DFT results

* Li2S (P63/mmc): r2SCAN bulk modulus 41 GPa; vs expt.: Li2S (Fm-3m): bulk modulus 41 GPa
* S5 Sc4 Se1 (C2/m, no. 12): HSE06+SOC undoped conductivity over relaxation time (600 K) 0.00073 ×10¹⁸ per Ω m s, undoped conductivity over relaxation time (900 K) 0.029 ×10¹⁸ per Ω m s
* hexagonal CuScO2(11-20) deposited on cubic MgAl2O4(100): r2SCAN+rVV10 shortest distance across 1.78 Å
* C15H13KN2OS2 (P-1, no. 2): r2SCAN+rVV10 elastic constant (C44) 8.7 GPa, elastic constant (C55) 1.9 GPa, elastic constant (C66) 2.5 GPa, elastic constant (C14) 0.7 GPa, elastic constant (C15) 0.2 GPa, elastic constant (C16) -2.3 GPa